Zn4Ga [R-3m]; DFT-r2SCAN; cell volume per atom 15.1 Å³ per atom
Ni-Cu-Sn compound Ni$_2$CuSn [I4/mmm], -1% biaxial strain in the (001) plane; DFT-HSE06 (remark: doubtful: it relaxed to a cell whose proportions differ from the given one's by over 8%); cell volume per atom 12.9 Å³ per atom [experimental value: unstrained Ni2CuSn (Fm-3m): volume 13.05 Å³/atom (diffraction)]
Hf-Zn-In compound HfZn$_2$In [P4/mmm]; DFT-r2SCAN; cell volume per atom 17.7 Å³ per atom
magnesium bismuth oxide MgBi$_2$O$_6$ [P4$_2$/mnm], -1.5% uniaxial strain along [110]; SevenNet-l3i5 (machine-learned potential); cell volume per atom 13.3 Å³ per atom
Ta-Pd-Au compound TaPd$_3$Au [C2/m]; DFT-r2SCAN; cell volume per atom 16.0 Å³ per atom
Sc-Zr-Zn compound ScZr$_4$Zn [C2/c]; DFT-r2SCAN; cell volume per atom 21.7 Å³ per atom
Ru-Pt compound Ru$_3$Pt [Imm2]; SevenNet-0 (machine-learned potential); cell volume per atom 14.4 Å³ per atom
NbMoRu2Co2 [P-3m1], 2 + 2 superlattice; DFT-r2SCAN; cell volume per atom 13.3 Å³ per atom